## Cu2Zn0.375Mg0.625SiS4 (Pmn21), random alloy
r²SCAN results
E_f: -0.78 eV/atom

## Rb3Na2IrO6 (C2/m)
r²SCAN results
cohesive energy per atom with spin-orbit coupling (SOC): 3.64 eV/atom

## Ca3GaN (Pm-3m, #221), nitrogen-site oxygen (O_N), 1 in every 7 substituted
EV93 results
remark: doubtful: the average over energy may be far from the value at the Fermi level itself, and can even change the other way
N(E) within ~0.4 eV of E_F: 0.650 states/eV per atom

## Ba3FeBi2O9 (P-3m1, #164)
GGA-PBEsol results
magnetization M: 0.23 Bohr magnetons per atom

## Ca2AgAuP2 (C2/m)
GGA-PBEsol results
E_f: -0.85 eV/atom

## L10 PtPd
r²SCAN results
unit-cell edge length a: 2.770 Å
unit cell dimension c: 3.925 Å
crystallographic density D_x: 16.62 g cm⁻³
average nearest-neighbor distance: 2.770 Å

## GaN, gallium-site lithium complexed with interstitial fluorine (Li_Ga–F_i)
r²SCAN results
remark: Li_Ga–F_i(+1) can rearrange into a lower defect; Li_Ga–F_i can rearrange into a lower defect; F_i can rearrange into a lower defect
binding energy E_b (energy released on pairing) for Li_Ga^× + F_i^• -> (Li_Ga-F_i)^•: 1.97 eV

## Cu2ZnSiTe3S (Cm, #8)
strained cells' stresses (r2SCAN) results
input longitudinal modulus for the AMSET calculation: 102 GPa

## C11H7Cl3N2O (P-1)
r2SCAN+rVV10 results
convex hull distance ΔE_hull: 330 meV per atom
cohesive energy per atom: 4.98 eV/atom
crystallographic density D_x: 1.70 g cm⁻³

## MgCuAs (P4/nmm, #129), arsenic-site germanium (Ge_As)
HSE results
ε(0/-) − E_v: 0.00 eV
E_c − ε(0/-): 0.23 eV

## CsAlSe2 (Immm, #71), pressure: 8 GPa
TPSSh results
calculated lowest direct band-gap energy E_dir: 3.640 eV
median energy of optical excitations: 7.300 eV

## amorphous Si87Al13 oxynitride with 22% N
r2SCAN+rVV10 results
remark: a learned potential made the glass
specific heat capacity in the harmonic approximation at 100 K: 0.234 J/g·K
specific heat capacity in the harmonic approximation at 150 K: 0.387 J/g·K
specific heat capacity in the harmonic approximation at 200 K: 0.519 J/g·K
specific heat capacity in the harmonic approximation at 250 K: 0.633 J/g·K
specific heat capacity in the harmonic approximation at 300 K: 0.728 J/g·K
specific heat capacity in the harmonic approximation at 400 K: 0.873 J/g·K

## Na4FeO4 (P-1)
r2SCAN+U results
band gap pressure coefficient: 35.7 meV/GPa
calculated hydrostatic deformation potential of the gap (dE_g/dlnV): -2.04 eV
calculated volume deformation potential of the minimum direct band gap: -2.02 eV
logarithmic volume derivative of the magnetic moment: 0.10
B: 57.1 GPa

## VMoF6 (R-3)
r2SCAN+rVV10 results
largest on-site spin moment: 1.921 μB

## In3GaPSb3 (R3m, #160), pressure: 1 GPa
GGA-PBEsol results
lowest zone-center optical phonon frequency (negative if imaginary): 26.62 1/cm

## RbNdP4O12 (C2/c)
r²SCAN results
largest phonon frequency in the Brillouin zone: 1350 1/cm
DOS-weighted average phonon frequency ω_av: 502 1/cm
Debye temperature from the first moment of the phonon density of states: 964 K
largest gap in the vibrational density of states (VDOS): 102 1/cm
zero-point energy (ZPE): 93.5 meV per atom
gravimetric heat capacity at constant volume (298 K): 0.532 J/g·K

## AgCuMgSiTe4 (I-4, #82)
HSE results
calculated min. direct gap: 1.51 eV

## Ca3Dy2UN6 (C2/m, #12)
r²SCAN results
5d orbital population per Dy atom (occupied states): 1.6
normalized first moment of the occupied Dy 5d projected density of states about the VBM: -1.74 eV
6d orbital population per U atom (occupied states): 2.0
normalized first moment of the occupied U 6d projected density of states about the VBM: -2.29 eV
5f orbital population per U atom (occupied states): 2.6
normalized first moment of the occupied U 5f projected density of states about the VBM: -0.97 eV

## Pm-3m Ca3SnO(100) on Fm-3m LaP(100)
r2SCAN+rVV10 with HSE06 band edges results
E_v(film) - E_v(substrate): 1.21 eV
E_c(film) - E_c(substrate): 1.37 eV

## Pm-3m TmIn3(100) on P-4m2 AlInAs2(100) [zincblende (110)]
r2SCAN+rVV10 results
remark: this method failed a lab check: work of separation
interfacial work of separation: 1.20 J m⁻²

## CrAl2 (P6/mmm, #191)
r²SCAN results
N(E) within ~0.2 eV of E_F: 0.606 states/eV per atom
Fermi velocity averaged over the Fermi surface: 2.672 10⁵ m/s

## NaCdAs (Pnma, #62), electrons in the conduction band
r2SCAN + SOC results
remark: The undoped crystal's own electrons and holes change the coefficient by 10 μV/K or more up to 10¹⁸ per cm³ at 600 K and up to 10¹⁹ at 900 K, and the second set's often at heavier doping and lower temperature too. Those values hang on the gap, and on giving electrons and holes the same relaxation time. r2SCAN can close a real gap. HSE06 gives these bands a gap of 0.14 eV
S at carrier concentration 1e+18 cm⁻³ and T = 600 K: -89 μV K⁻¹
S at carrier concentration 1e+19 cm⁻³ and T = 600 K: -77 μV K⁻¹

## TiFe6Ge6 (P6/mmm)
r2SCAN+DMFT at 600 K with a fixed double counting, paramagnetic results
energy gap from paramagnetic DMFT: 0.0 eV
largest single-axis instantaneous local moment from dynamical mean-field theory: 2.00 μB
largest dynamically screened local magnetic moment along a single axis in the paramagnetic phase (DMFT): 1.12 μB

## MgO(100) (Fm-3m) with an YP(100) (Fm-3m) overlayer, coincidence cell 2
r2SCAN+rVV10 results
remark: this method failed a lab check: work of separation
interfacial work of separation: 0.735 J m⁻²

## YCr6Ge6 (Amm2, #38)
r²SCAN results
calculated electronic band gap: 0.00 eV
expt.: YCr6Ge6 (P6/mmm): band gap 0 eV (a metal, no gap)

## Ag3PS4(010) (Pmn21) with an Ar(111) (Fm-3m) overlayer
r2SCAN+rVV10 results
interfacial work of separation: 0.138 J m⁻²
shortest distance across the interface: 3.71 Å
dipole-induced potential shift at the interface: -0.169 eV

## KLaSi(CN2)4 (P21212)
r²SCAN results
refractive index for polarisation parallel to the a-axis: 1.682
refractive index for light polarized along the b axis: 1.939
refractive index for light polarized along the c axis: 1.599

## CaIn2TiO6 (R3, #146)
HSE results
calculated min. direct gap: 4.36 eV
calculated band gap with SOC: 4.30 eV

## ScHf4Zr4 (I4/mmm, #139)
r²SCAN results
real permittivity ε′ at 633 nm: -5.4
dielectric loss factor ε″ at 633 nm wavelength: 16

## MgMn2N2 (C2/m, #12)
r²SCAN results
magnetization M: 0.00 Bohr magnetons per atom

## MgSeO4 (Cmcm, #63)
r2SCAN shifted to the HSE06 gap results
absorption threshold for vertical transitions at α = 1 μm⁻¹: 5.78 eV
calculated optical absorption onset relative to E_g: 0.44 eV
absorption threshold for vertical transitions at α = 10 μm⁻¹: 6.61 eV
linear absorption coefficient (direct transitions, 589 nm): 0.00 per μm
photovoltaic efficiency limit of a 0.5 μm film from direct optical transitions: 0.0 %

## Ba2MnS3 (Pnma, #62), same cell size and shape as Ba2ZnS3
GW (G₀W₀@r2SCAN) results
calculated electronic band gap: 2.28 eV